With DFT-PBEsol, we obtain for rutile SnO2 a modulus of rigidity (Hill average) of 87.13 GPa, an E_Hill of 226.8 GPa, a c11 of 228.0 GPa, a c12 of 161.5 GPa, a c13 of 142.6 GPa and a c33 of 402.0 GPa. When it is measured, the shear modulus is 101.8 GPa (rutile), the Young's modulus is 263 GPa (298 K), the C11 is 261.7 GPa (cassiterite (rutile structure), 298 K), the C12 is 177.2 GPa (cassiterite (rutile structure), 298 K), the C13 is 155.5 GPa (single crystal) and the C33 is 449.6 GPa (single crystal).

Calculations on Al2 B1 C3 Ga1 (#185) with DFT (r2SCAN) yield a ρ of 3.48 g/cm³ and a formation energy ΔE_cp relative to the most competing phases of 116 meV per atom.

With DFT (r2SCAN), we obtain for Co1 O6 Sr2 W1 (#87) an E_f of -2.62 eV atom⁻¹.

With DFT (r2SCAN), we obtain for Li2MnF6 (P6222) an E_f of -2.84 eV atom⁻¹.

Calculations on Li1 Mo1 O6 Ta1 (#113) with r2SCAN, quasi-harmonic to first order yield an α_V/3 at 300 K (r2SCAN) of 6.9 ppm/°C, a r²SCAN mean coefficient of linear thermal expansion (CLTE) between 300 and 1000 K of 8.6 ppm/°C, an average Grüneisen parameter at 300 K (r2SCAN) of 0.84 and a thermal pressure coefficient αK_T at 300 K calculated with r²SCAN of 2.25 MPa/K.

Calculations on Cs1 Fe2 N2 (#139) with DFT (r2SCAN) yield a ρ of 5.80 g/cm³, a formation energy ΔE_cp relative to the most competing phases of 27 meV per atom, a cohesive energy (E_coh) of 4.04 eV atom⁻¹ and a density of states at the Fermi level of 0.58 per eV per atom.

With DFT (r2SCAN), we obtain for BaPdF6 (R-3) an E_f of -2.62 eV atom⁻¹.

With DFT (LDA), we obtain for dolomite-type CdMgC2O6 (R-3) a mean atomic volume of 9.9 Å³/atom. Experiment gives CdMgC2O6 (R-3) a volume of 10.30 Å³/atom (diffraction).

Calculations on K2 O5 Ti2 (#12) with DFT (r2SCAN) yield a modulus of rigidity of 33 GPa and an elastic modulus of 86 GPa.

With LAK, we obtain for body-centered cubic Nb a near-Fermi-level density of states (DOS, window half-width ≈ 0.2 eV) of 1.523 states/eV per atom, an average Fermi velocity of 5.473 10⁵ m/s, an orientationally averaged unscreened plasma frequency of 8.542 eV and a direction-averaged ρλ of 4.279 10⁻¹⁶ Ω m². In the lab, it shows a plasma energy of 7.21 eV (from infrared Drude fit, optical) and a product of resistivity and mean free path of 3.7 10⁻¹⁶ Ω m² (the empirical constant of Goodman and Kuhn).

With G0W0@r2SCAN, we obtain for ordered W0.5Mo0.5O3 (#146) a lowest direct r2SCAN+G0W0 bandgap of 3.84 eV and a G₀W₀/r²SCAN gap difference E_g(direct) − E_g(fundamental) of 0.03 eV.

Calculations on Be2 Li2 Si1 Te5 (#5) with DFT (r2SCAN) yield a ρ of 4.39 g/cm³, a formation energy ΔE_cp relative to the most competing phases of 31 meV per atom and a cohesive energy (E_coh) of 3.23 eV atom⁻¹.